First-principles data

r²SCAN+rVV10 gives K₂TaBr₆ (P2₁/c) an average electron effective mass of 3.50 mₑ.
HSE06 predicts that Cd2Hg2ZnSe3S2 (Cm) (+2% biaxial strain in the (100) plane) has a theoretical electronic band gap of 1.0 eV.
HSE06 + SOC gives InP₅ (Pmc2₁) a Seebeck coefficient along a at zero doping and T = 600 K of 262 uV/K, a Seebeck coefficient along a at zero doping and T = 900 K of 209 uV/K, a thermopower S (undoped, b direction, 600 K) of -392 uV/K, a thermopower S (undoped, b direction, 900 K) of -163 uV/K, an intrinsic Scc(600 K) of -33 uV/K and an intrinsic Scc(900 K) of -19 uV/K.
PBEsol0 gives α-V₂O₅ (Pmmn) (+3% isotropic strain within the (100) plane) a theoretical electronic band gap of 4.3 eV. Experiment gives unstrained V2O5 (orthorhombic layered (Pmmn)) an optical gap of 2.3 eV (single crystal, 300 K, transmission EELS).
r²SCAN with HSE06's shift predicts that a-SiC (2.539 g/cc) (remark: a learned potential made the glass; this method failed a lab check: refractive index) has a n(633 nm) of 2.868.
r²SCAN+rVV10 gives a-BYZrSiOx (B:Y:Zr:Si = 30:26:24:20) (remark: a learned potential made the glass) a longitudinal acoustic velocity of 5.53 km s⁻¹ and a vT of 3.00 km s⁻¹.
LAK gives half-Heusler ZrNiSn (F-43m) an a-axis lattice constant of 6.216 Å. Experimentally, ZrNiSn (F-43m) has a = 6.113 Å (high-resolution synchrotron powder diffraction).
r²SCAN+rVV10 gives RbH2SI (Pmma) a mean energy of the filled iodine 5p states measured from the valence band edge of -0.48 eV.
BLYP gives ordered Ba₀.₅Sr₀.₅Co₂O₄ (P3̄) (+3% [0001] uniaxial strain, lateral dimensions fixed) a largest local magnetic moment (spin contribution) of 2.161 μB.
r2SCAN predicts that Ni2PtSe4 (P-1) has a 450 nm reflectance of 48 %, a 550 nm reflectance of 52 %, a 633 nm reflectance of 53 % and a 650 nm reflectance of 54 %.
r²SCAN + SOC predicts that holes in Ba3(BO3)As (P63/mmc) has a maximum power factor per unit relaxation time (PF/τ) at 300 K of 24 ×10¹⁰ W/(m K² s) and a maximum power factor per unit relaxation time (PF/τ) at 600 K of 38 ×10¹⁰ W/(m K² s).
r²SCAN with hybrid band edges gives an amorphous Si₀.₇B₀.₃O₁.₈₅ gate dielectric on GaN (remark: a learned potential made the glass) a valence band offset (hole barrier) of 2.83 eV.
r²SCAN+U shifted to the HSE06 gap gives SrBiFeTiO6 (R3) a direct absorption onset at α = 1 μm⁻¹ of 3.64 eV, a theoretical absorption threshold measured from the band-gap energy of 0.01 eV, a direct absorption onset at α = 10 μm⁻¹ of 3.78 eV, a coefficient of direct absorption for 589 nm light of 0.00 per μm and an ideal PCE at 0.5 μm absorber thickness (direct transitions only) of 0.7 %.
r2SCAN predicts that Ti₂Fe₂CoRhGa₂ (P4̄m2) has a net magnetization of 0.0 μ_B/atom.
LDA gives Ag₂GaTlO₄ (P3̄m1) an average DOS within approximately ±0.2 eV of the Fermi level of 0.216 states/eV per atom.
r2SCAN predicts that GdCo2Si2 (I4/mmm) has a shear modulus G of 106 GPa, a Young's modulus (Y) of 257 GPa, a ν of 0.22, a density of 7.53 g cm⁻³, a bulk modulus of elasticity of 151 GPa and a universal anisotropic index of 0.26.